| compound | cell volume V, experimental |
|---|---|
| AgI (zinc blende, F-43m, 8 atoms per cell) | 273.5 Å³, or 34.19 Å³ per atom |
| CuS (P63/mmc, Z = 6, 55 K, diffraction) | 201.8 Å³, or 16.82 Å³ per atom |
| C6H6PO5N (Fdd2, 304 atoms per cell, 295 K, diffraction) | 3019 Å³, or 9.93 Å³ per atom |
| NiP3 (NiP3 type, Im-3, 32 atoms per cell, annealed at 200 C, traces of NiP2, XRD) | 478.5 Å³, or 14.95 Å³ per atom |
| Th (fcc, Fm-3m, 4 atoms per cell) | 131.9 Å³, or 32.97 Å³ per atom |
| Co2MnGe (Fm-3m, Z = 4) | 190 Å³, or 11.88 Å³ per atom |
| C28H32CdO9 (C2, 140 atoms per cell, 295 K, diffraction) | 1362 Å³, or 9.73 Å³ per atom |
| C3HCl2 (P21/c, 48 atoms per cell, 270 K, diffraction) | 780.7 Å³, or 16.26 Å³ per atom |
| CoTe2 (CdI2 type, P-3m1, 3 atoms per cell, quenched) | 67 Å³, or 22.33 Å³ per atom |
| W6Fe7 (D8_5, R-3m, hexagonal axes, 39 atoms per cell) | 508.1 Å³, or 13.03 Å³ per atom |
| LuFeZn4O7 ((1,4)-type, P63/mmc, Z = 2) | 311.8 Å³, or 11.99 Å³ per atom |
| LiMoN2 (R3m, hexagonal axes, 12 atoms per cell, powder, neutron diffraction) | 112.5 Å³, or 9.38 Å³ per atom |
| BaYb2CuO5 (Pnma, 36 atoms per cell, diffraction) | 478.1 Å³, or 13.28 Å³ per atom |
| TbAsO4 (I41/amd, 24 atoms per cell, diffraction) | 317.7 Å³, or 13.24 Å³ per atom |
| TlBiSe2 (rhombohedral, R-3m, hexagonal axes, 12 atoms per cell) | 347.7 Å³, or 28.97 Å³ per atom |
| ZnS2 (pyrite, Pa-3, 12 atoms per cell, synthesized under high pressure) | 211.1 Å³, or 17.59 Å³ per atom |
| W2Zr (cubic, Fd-3m, 24 atoms per cell) | 443.3 Å³, or 18.47 Å³ per atom |
| Ni21Sb2B6 (Cr23C6 type (tau), Fm-3m, Z = 4) | 1190 Å³, or 10.26 Å³ per atom |
| LaRu4As12 (Im-3, Z = 2) | 615.9 Å³, or 18.11 Å³ per atom |
| Y2AlSi2 (Immm, Z = 2, diffraction) | 201.7 Å³, or 20.17 Å³ per atom |